Ti (P6/mmm), external pressure of 12 GPa | PBEsol | lowest q = 0 optical phonon frequency ν_opt (minus sign if imaginary) 143.5 cm^-1 | phonon contribution to the basal-plane electrical resistivity at 300 K 39.86 μΩ·cm | electron-phonon mass enhancement parameter λ 0.525 | mean free path le of conduction electrons at 300 K 3.245 nm [experimental value: Ti (P63/mmc) at ambient pressure: electron–phonon coupling constant 0.38 (by McMillan's formula, from Tc and Debye temperature, mu* = 0.13); Ti (α, hexagonal close-packed, P63/mmc) at ambient pressure: resistivity 45.35 μΩ cm (single crystal, in the basal plane, 298 K)]
ZrNbO4 (P-4m2) | MACE-MPA-0 (machine-learned potential) | formation energy per atom -2.95 eV per atom
BiOBr (Pnma) | HSE06+D3 | volume 21.0 Å³ per atom [experimental value: BiOBr (P4/nmm): volume 20.64 Å³/atom (diffraction)]
wurtzite ZnS (P63mc) | GLLB-SC | me* 0.21 mₑ [experimental value: electron mass 0.28 m_e (experimental value quoted from Madelung's 1992 compilation)]
Nb4CN2 (I4/mmm) | PW91 (remark: doubtful: it includes the strain energy of another functional's geometry) | formation energy per atom -0.92 eV per atom
RbLuTe2 (R-3m) | r²SCAN | ρ 5.90 g/cm3 | decomposition energy ΔEd (compound minus competing phases) -113 meV per atom | cohesive energy 3.97 eV per atom
Li2RhP2 (Cmce) | r²SCAN | ρ 4.03 g/cm3 | decomposition energy ΔEd (compound minus competing phases) 33 meV per atom | cohesive energy 3.91 eV per atom | electronic DOS g(EF) 0.25 per eV per atom
LiAuGe (P63/mmc) | PBEsol | B0 79 GPa
rhombohedral LaAlO3 (R-3c) | r²SCAN | ρ 6.51 g/cm3 | decomposition energy ΔEd (compound minus competing phases) -70 meV per atom | cohesive energy 6.83 eV per atom [experimental value: density 6.51 g/cm³ (rhombohedral perovskite)]
MgGeO3 (C2/m) | DD-r2SCANH with spin-orbit coupling | computed energy gap 6.57 eV [experimental value: MgGeO3 (Pbca): optical gap 5.68 eV (polycrystal, 295 K, diffuse reflectance)]
ordered CdS0.5Se0.5 (P3m1), external pressure of 1.5 GPa | GW (G₀W₀@PBEsol) | computed energy gap 1.45 eV
Co3O4 (I-4) | r2SCAN+U | magnetic moment per atom 0.43 μ_B/atom
Cs3AgC4 (R-3m) | GW (G₀W₀@r2SCAN) | computed energy gap 4.77 eV
(010) AlTaO4 surface (C2/c), 5.0 Å thick film | PBE (remark: doubtful: it includes the strain energy of another functional's geometry) | surface energy per unit area 1.43 J/m²
Sc2Zn5 (P4/mbm) | r2SCAN+rVV10 | formation energy per atom -0.09 eV per atom
Hg3PbF8 (Pm-3m) | LDA | volume 14.1 Å³ per atom